Simulation summary

- CH6F6N3As (space group R-3m, #166), at 3 GPa: B3LYP computed minimum direct energy gap 5.157 eV
- BaSbO4B (space group Pnma, #62), silicon incorporated on the boron sublattice (Si_B): r2SCAN with HSE06 band edges ε(0/+) − Ev 2.66 eV, Ec − ε(0/+) 2.18 eV, ε(-/0) − Ev 4.56 eV, Ec − ε(-/0) 0.28 eV
- LaPtI (space group P-3m1), sheet, 1 layer: HISS surface ionization potential (IP) 5.45 eV
- zircon-type VNdO4, for T = 600 K: r2SCAN meta-GGA median mean free path of heat-carrying phonons 19 nm, median group velocity vg of the heat carriers 3.5 km s⁻¹, median relaxation time of heat-carrying phonons 5.3 ps
- Al4IrRh2Ni (space group R-3m, #166): r2SCAN meta-GGA magnetic polarization J 0.13 T, spin polarization at EF 17 %
- RuHfGe (space group Pnma, #62), ε_biax = -1% in the (100) plane: DFT (PBEsol) N(E) within ~0.4 eV of EF 0.478 states/eV per atom, strain-induced change in total energy 4.002 meV per atom, average of the two in-plane principal stresses (tension taken as positive) -3.828 GPa
- C10H10CdCl4N2 (space group C2/c, #15): r2SCAN + SOC magnitude of the valence-band spin splitting 0.00 meV, coefficient α of the SOC-induced valence-band spin splitting 0.00 eV Å, conduction-band spin splitting Δc 0.00 meV, spin-splitting strength α in the conduction band 0.00 eV Å
- GaZn3AgS5 (space group P1, #1), promethium incorporated on the silver sublattice (Pm_Ag), 1a site (0, 0, 0), most favorable growth conditions for the defect: r2SCAN with HSE06 band edges (remark: further charges may be stable) charge-state +2 formation energy (EF at the VB maximum) -0.81 eV, charge-state +1 formation energy (EF at the VB maximum) 1.42 eV, charge-state 0 formation energy (EF at the VB maximum) 3.75 eV
- HfSc3Rb3Se8 (space group R-3m, #166), for T = 300 K: r2SCAN+rVV10 lattice thermal conductivity (κl) along [100] 2.1 W m-1 K-1, LTC along the b-axis 2.1 W m-1 K-1, lattice thermal conductivity κl in the c direction 1.3 W m-1 K-1
- La2Zr2O7 (space group Fd-3m): optB86b-vdW isotropic shear modulus 85.8 GPa, effective isotropic Young modulus Y 219 GPa, aggregate Poisson's ratio 0.278, C11 272 GPa, C12 111 GPa, C13 111 GPa [measured: shear modulus 94.2 GPa (pyrochlore, ceramic, 298 K, fully dense value, ultrasonic pulse-echo), Young's modulus 236.2 GPa (polycrystal, 95.5% dense, pulse-echo), Poisson's ratio 0.28]
- LiMg6N4 (space group P-43m), (221) surface: DFT (PBEsol) (remark: perhaps lowered by a distortion) E_surf 0.14 J m-2
- Zr4N (space group Pm-3m): DFT (PBEsol) E_form -0.81 eV per atom
- BiGaPd2Zr2 (space group I-42d, #122), (101)-oriented surface, terminated by ZrBi over Pd and ZrGa, from the bulk band edges: r2SCAN meta-GGA surface ionization potential (IP) 4.18 eV
- GaAg2BO4 (space group I-4, #82), hole transport: r2SCAN + SOC (remark: The undoped crystal's own electrons and holes change the coefficient by 10 μV/K or more up to 10¹⁸ per cm³ at 600 K and up to 10¹⁹ at 900 K, and the second set's often at heavier doping and lower temperature too. Those values, of which some even have their sign reversed, hang on the gap, and on giving electrons and holes the same relaxation time. r2SCAN usually makes a gap too narrow. HSE06 gives these bands a gap of 2.03 eV) thermopower at room temperature for a doping level of 1e+18 cm⁻³ 792 μV K⁻¹, thermopower at room temperature for a doping level of 1e+19 cm⁻³ 594 μV K⁻¹, thermopower at room temperature for a doping level of 1e+20 cm⁻³ 397 μV K⁻¹, thermopower at room temperature for a doping level of 1e+21 cm⁻³ 208 μV K⁻¹
- Y4NiS3 (space group P2/c): r2SCAN with the coupling to phonons Sommerfeld coefficient γ (r2SCAN, SOC-corrected where applicable) 8.70 mJ/(mol K²)
- VTi4ZrN6 (space group P3m1, #156): r2SCAN meta-GGA N(E) within ~0.4 eV of EF 0.472 states/eV per atom
- Cs5PS4Cl2 (space group Amm2, #38): r2SCAN+rVV10 mean atomic volume 37.8 Å³/atom
- La2Si2O7 glass, carbon incorporated on the oxygen site (C_O): HSE06 hybrid DFT (remark: this method missed its lab check; a learned potential made the glass) σ of the vertical level E − EV over sites, q = +2 → +1 0.75 eV, σ of the vertical level E − EV over sites, q = +1 → +2 0.58 eV, σ of the vertical level E − EV over sites, q = +1 → 0 0.35 eV, σ of the vertical level E − EV over sites, q = 0 → +1 0.48 eV, σ of the vertical level E − EV over sites, q = -1 → 0 0.66 eV, σ of the vertical level E − EV over sites, q = -1 → -2 0.41 eV
- Cu3Pt4W (space group I4/mmm, #139), (100)-oriented surface, slab thickness = 5.8 Å: DFT-LDA N(E) within ~0.2 eV of EF 0.791 states/eV per atom
- InMnNb6 (space group Pm-3, #200): r2SCAN meta-GGA compression modulus 158 GPa
- Pd5Zr4Sc (space group P4/mmm, #123): r2SCAN meta-GGA EFG Vzz (Sc) -0.16 ×10²¹ V/m², ηQ(Sc) 0.00, Sc quadrupolar coupling constant CQ (absolute value) 0.829 MHz, frequency of the uppermost Sc NQR line 0.178 MHz
- Sn3LaKTe5 (space group R3m, #160): HSE06+D3 mean atomic volume 33.1 Å³/atom
- alpha-Zn2BaAs2, zinc antisite on the barium site (Zn_Ba): r2SCAN with HSE06 band edges ε(2-/0) − Ev 0.30 eV, Ec − ε(2-/0) 0.48 eV
- crystalline NbRe/hafnium oxide, with 4.5 interfacial O atoms per nm²: r2SCAN with HSE06 band edges (remark: a learned potential made the glass; doubtful) ΦBp 3.734 eV
- SrSnO2 (space group Pmmn), (001) surface, ending in Sn over 2 O: r2SCAN+rVV10 displacement of surface tin atoms away from the middle of the slab 0.02 Å
- Sn4Mn4La3 (space group Immm, #71): PBEsol+DMFT at 600 K with a fixed double counting magnetic-ion share of the DMFT DOS at the gap edge where that share is smaller (0 if gapless or if a wide band sets the gap) 0.00 %, site-averaged persistent magnetic moment μ_Mn in DMFT 3.74 μB
- Y4O4Se3 (space group Amm2, #38): r2SCAN meta-GGA mean Bader basin volume V_Bader of Y 13.5 Å^3, mean Bader basin volume V_Bader of O 14.0 Å^3, mean Bader basin volume V_Bader of Se 29.4 Å^3
- ZrKO3 (space group C2/m, #12): HSEsol+SOC lowest zone-center optical phonon frequency (negative if imaginary) 98.51 cm⁻¹
- Pb6SiO8 (space group F-43m), on the lattice of Sn6SiO8: HSE06 hybrid DFT computed minimum direct energy gap 3.184 eV
- silver indium selenide (101) [I-42d] on Ba2ZnN2(110) [I4/mmm]: r2SCAN+rVV10 W_sep 1.23 J m-2, minimum distance across the interface d_min 2.15 Å, dipole-induced potential shift at the interface 2.55 eV
- SnHgCu2Te2Se2 (space group Fmm2, #42): DFT (PBEsol) computed band gap 0.00 eV
- In2Mg8Sb (space group C2/m, #12): r2SCAN meta-GGA unscreened Drude plasma energy 6.05 eV, lowest principal unscreened plasma frequency 5.69 eV, lowest plasmon energy 11.90 eV, −ε1/ε2 at 633 nm 1.1, absorptance averaged over the solar spectrum in the opaque limit 19 %, daylight transmittance of a 10 nm film 16 %